Calculated properties

| compound | symmetry | system | functional | remark | highest phonon wavenumber at q = 0 (without LO–TO splitting) [1/cm] | observed |
|---|---|---|---|---|---|---|
| ordered Pt3Te1.5Se0.5 | R3, #146 | - | r2SCAN meta-GGA | without LO-TO splitting | 187 | - |
| CaZn2As2 | P-3m1 | -3% biaxial strain in the (0001) plane | DFT (PBEsol) | without LO-TO splitting | 227 | - |
| Ta8Ru3Cu | P4/mmm, #123 | - | DFT (PBEsol) | without LO-TO splitting | 202 | - |
| AgCu2SbSe4 | I-42m, #121 | - | r2SCAN meta-GGA | without LO-TO splitting | 216 | - |
| Mg2MnSc2S6 | C2/m | - | r2SCAN meta-GGA | without LO-TO splitting | 337 | - |
| NbTe5 | Cmcm, #63 | - | rVV10 | without LO-TO splitting | 226 | - |
| ScGeTe3 | P-31m, #162 | - | rVV10 | without LO-TO splitting | 270 | - |
| K3Cu(CN)4 (potassium tetracyanocuprate(I)) | R3c, #161 | - | r2SCAN meta-GGA | without LO-TO splitting | 2144 | highest zone-centre phonon = 2094 cm⁻¹ (polarized infrared spectroscopy) |
| Li2AuCu3 | P4/mmm, #123 | on the lattice of Pd2AuCu3 | DFT (PBEsol) | without LO-TO splitting | 396 | - |
| CsAlSe3 | Cc, #9 | -0.8% biaxial strain in the (001) plane | HSE06 hybrid DFT | without LO-TO splitting | 404 | - |
| SrLaMnN4 | P21/m, #11 | - | r2SCAN meta-GGA | without LO-TO splitting | 910 | - |
| α-VIr | - | - | HSE12s | without LO-TO splitting | 409 | - |